HSE03 predicts that Al3NiCoRu (#99) (biaxially strained by -2% in the (110) plane) has a near-Fermi-level density of states (DOS, window half-width ≈ 0.2 eV) of 0.212 states/eV per atom, a strain energy of 13.63 meV atom⁻¹ and a ⟨σ_∥⟩ (tension positive) of -9.458 GPa.
DFT-r2SCAN predicts that Cu2Ag3F7 (#139) has a net magnetization of 0.00 μB/atom.
DFT-r2SCAN gives Sc2Y2C3 (#12) a σ_abs/V for a small spherical nanoparticle in water at λ = 400–700 nm of 16 μm²/μm³ and a σ_abs/V for a small spherical nanoparticle in water at λ = 700–1350 nm of 5.5 μm²/μm³.
mBJ gives rock salt SrTe (#225) (r2SCAN+rVV10 optimized structure) a computed lowest direct bandgap of 3.06 eV. Measurements on it find a smallest direct gap of 3.6 eV (optical spectroscopy).
PBEsol+SOC predicts that Cu3Au-type Ni3Pt has a near-Fermi-level density of states (DOS, window half-width ≈ 0.4 eV) of 1.552 states/eV per atom, a maximum spin magnetic moment on a single atom of 0.635 μB and a highest atom-resolved orbital moment m_L in absolute value of 0.096 μB.
DFT-HSE06 gives In2SrTe2Se2 (#66) a computed bandgap of 2.15 eV.
DFT-r2SCAN predicts that AlCr2 (#164) has a net magnetization of 0.00 μB/atom.
DFT-HSE06 gives Sn2SrSe4 (#43) (remark: it relaxed far from the starting structure) an E_f of -0.92 eV atom⁻¹.
LC-ωPBE gives MgZnSe2 (P-4m2) (at 3 GPa) a computed E_g^dir of 7.750 eV.
DFT-PBEsol predicts that Ir3Mg2Dy (#164) has a G of 61 GPa and a Young's modulus of 162 GPa.
r²SCAN + SOC gives conduction-band electrons in CdMg3O4 (#47) a highest power factor normalised by the relaxation time at 300 K of 2.3 ×10¹⁰ W/(m K² s), a highest power factor normalised by the relaxation time at 600 K of 6.4 ×10¹⁰ W/(m K² s) and a highest power factor normalised by the relaxation time at 900 K of 12 ×10¹⁰ W/(m K² s).
DFT-r2SCAN gives FeWTi2 (#123) a Fe-site V_zz of -2.11 ×10²¹ V/m² and an asymmetry parameter η of the Fe EFG tensor of 0.00.
mBJ predicts that nickel at the copper position in chalcopyrite AlCuSe2 (25% Ni-doped) has a total magnetization of the cell of 1 μB and a maximum spin magnetic moment on a single atom of 0.940 μB.
DFT-r2SCAN predicts that kurgantaite (SrCaB5O9Cl·H2O) (remark: signs depend on the cell's orientation) has a piezoelectric charge constant (d31) of -1.8 pC/N, a piezoelectric charge constant (d32) of -1.3 pC/N, a piezoelectric charge constant (d33) of 6.8 pC/N, a piezoelectric charge constant (d34) of 4.2 pC/N, a piezoelectric charge constant (d35) of -2.2 pC/N and a piezoelectric charge constant (d36) of -1.2 pC/N.
DFT-r2SCAN predicts that K2TiH2F8 (P21/c) has a mean net atomic charge of K from Bader analysis of 0.92 e, a mean net atomic charge of Ti from Bader analysis of 2.54 e, a mean net atomic charge of H from Bader analysis of 0.75 e and a mean net atomic charge of F from Bader analysis of -0.73 e.
DFT-r2SCAN predicts that IrRhLaGe2 (#129) has an E_f of -0.92 eV atom⁻¹.
DFT-PBEsol predicts that CdPb5Se3Te3 (#156) has a C13 of 40.47 GPa, a C33 of 70.63 GPa, a C44 of 32.70 GPa, a ν_H of 0.313, a speed of sound (longitudinal, polycrystalline) of 3.116 km s⁻¹ and a S-wave velocity of the polycrystalline material of 1.624 km s⁻¹.
DFT-r2SCAN gives Cu4BaSbP2 (#123) a P-site V_zz of 1.95 ×10²¹ V/m² and an asymmetry parameter η of the P EFG tensor of 0.00.
DFT-r2SCAN gives Zn6Ag6Sr (#71) a Sr-site V_zz of -1.78 ×10²¹ V/m², an asymmetry parameter η of the Sr EFG tensor of 0.76, a magnitude of the Sr quadrupole coupling constant of 13.1 MHz and a highest-frequency Sr NQR line of 2.08 MHz.
DFT-r2SCAN gives Sr5Tl3 (I4/mcm) a mean formation energy of a set of vacancies of 0.81 eV.
r²SCAN with HSE06 band edges gives a zinc vacancy defect in VZnAgO4 (#82) (remark: further charges may be stable) a (2-/-) charge transition level above the VBM of 2.03 eV and a (2-/-) charge transition level below the CBM of 1.73 eV.
DFT-HSE06 predicts that FeHoTeO6 (#163) (remark: 4f moments left out) has a largest magnitude of the magnetisation integrated over one Fe-centred atomic sphere of 4.06 μB.
r²SCAN+U gives HfNi2PbO6 (#146) an atomic volume of 11.6 A^3/atom.
r²SCAN+rVV10 gives glassy Ta0.95Si0.05Ox (remark: a learned potential made the glass) a constant-volume specific heat (harmonic approximation, 100 K) of 0.130 J/g·K, a constant-volume specific heat (harmonic approximation, 150 K) of 0.189 J/g·K, a constant-volume specific heat (harmonic approximation, 200 K) of 0.235 J/g·K, a constant-volume specific heat (harmonic approximation, 250 K) of 0.270 J/g·K, a constant-volume specific heat (harmonic approximation, 300 K) of 0.297 J/g·K and a constant-volume specific heat (harmonic approximation, 400 K) of 0.333 J/g·K.
DFT-r2SCAN gives a (10-10) slab of CrLiRb2I6 (approximately 14 Å thick, indexed in the ordered unit cell, with Cl on the outermost I sites) an ionization potential of 5.38 eV.
DFT-r2SCAN gives Zr3Pt (Pm-3n) a bulk modulus B of 137 GPa.
DFT-r2SCAN gives the (102) surface plane of GaInCu2S4 (#82) (S termination above Cu2InGaS2) an average surface formation energy of 0.59 J/m^2, an occupied surface-state energy relative to the VBM of 0.17 eV and a mean direction-averaged surface stress (tensile positive) of 0.2 N/m.
r²SCAN+rVV10 with HSE06 band edges gives lanthanum at the mercury position in AlHg2CuSe4 (#82) (Wyckoff 2c, x = 0, y = 0.5, z = 0.25, in the chemical potential limit that most favors the defect) a formation energy at the VBM for charge state +1 of 0.72 eV and a formation energy at the VBM for charge state 0 of 1.59 eV.
r²SCAN+rVV10 predicts that Bi2S3 (#166) has a bismuth 6s occupation number per atom of 2.0, a band center ε_6s − E_VBM of occupied Bi states of -10.11 eV, a bismuth 6p occupation number per atom of 2.2, a sulfur 3p occupation number per atom of 4.6 and a band center ε_3p − E_VBM of occupied S states of -2.40 eV.
DFT-r2SCAN predicts that InRh5La2Si2 (#127) has a La-site V_zz of 20.7 ×10²¹ V/m², an asymmetry parameter η of the La EFG tensor of 0.29, a magnitude of the La quadrupole coupling constant of 103 MHz, a highest-frequency La NQR line of 21.9 MHz, an In-site V_zz of 7.38 ×10²¹ V/m² and an asymmetry parameter η of the In EFG tensor of 0.00.
DFT-r2SCAN predicts that Ru2Tb3Ge3 (#63) has a resistivity × MFP, worst axis of 45.7 ×10⁻¹⁶ Ω m².
DFT-r2SCAN predicts that Cd5OS4 (#82) has a crystal density of 5.06 g/cm^3, a formation energy with respect to competing phases of 39 meV atom⁻¹ and an energy of cohesion of 2.86 eV atom⁻¹.